Q: What volume of the conventional unit cell has been measured for TiO (cubic, Fm-3m, 8 atoms per cell)?
A: 74.09 Å³, or 9.26 Å³ per atom.

Task: give the experimental result for H8PdC6N4Cl4 (P21/c, Z = 2, 293 K, diffraction).
Answer: volume of the conventional unit cell 554.4 Å³, or 12.05 Å³ per atom

Task: give the experimental result for SrFeO3 (perovskite, Pm-3m, Z = 1).
Answer: volume of the conventional unit cell 57.07 Å³, or 11.41 Å³ per atom

Task: give the experimental result for ThP (NaCl type, Fm-3m, 8 atoms per cell).
Answer: volume of the conventional unit cell 198.4 Å³, or 24.80 Å³ per atom

Q: What volume of the conventional unit cell has been measured for K4Au6S5 (hexagonal, P-62c, 30 atoms per cell, single crystal, X-ray diffraction)?
A: 791.7 Å³, or 26.39 Å³ per atom.

Task: give the experimental result for Dy2MgSi2 (P4/mbm, 10 atoms per cell, single crystal, single-crystal X-ray diffraction).
Answer: volume of the conventional unit cell 213.6 Å³, or 21.36 Å³ per atom

Task: give the experimental result for TiCo3 (cubic, Pm-3m, Z = 1).
Answer: volume of the conventional unit cell 47.2 Å³, or 11.80 Å³ per atom

Task: give the experimental result for NaI (Fm-3m, 8 atoms per cell).
Answer: volume of the conventional unit cell 270.8 Å³, or 33.86 Å³ per atom

Q: What volume of the conventional unit cell has been measured for Gd3Cl3C (I4132, Z = 8)?
A: 1237 Å³, or 22.08 Å³ per atom.

Q: What volume of the conventional unit cell has been measured for CdTe (zincblende, F-43m, Z = 4)?
A: 271 Å³, or 33.87 Å³ per atom.

Q: What volume of the conventional unit cell has been measured for MnSbNi2 (Fm-3m, 16 atoms per cell)?
A: 216.1 Å³, or 13.51 Å³ per atom.

Task: give the experimental result for Sr4IrO6 (R-3c, hexagonal axes, Z = 6, diffraction).
Answer: volume of the conventional unit cell 975.9 Å³, or 14.79 Å³ per atom

Q: What volume of the conventional unit cell has been measured for OsS2 (C2 (pyrite type), Pa-3, Z = 4, diffraction)?
A: 178.5 Å³, or 14.87 Å³ per atom.

Q: What volume of the conventional unit cell has been measured for CeFe4Al8 (CeMn4Al8 type, I4/mmm, 26 atoms per cell, X-ray diffraction)?
A: 391.5 Å³, or 15.06 Å³ per atom.

Q: What volume of the conventional unit cell has been measured for DyH2 (Fm-3m, Z = 4, diffraction)?
A: 140.7 Å³, or 11.72 Å³ per atom.

Q: What volume of the conventional unit cell has been measured for NiS (millerite type, R3m, hexagonal axes, 18 atoms per cell, low-temperature phase)?
A: 250.1 Å³, or 13.89 Å³ per atom.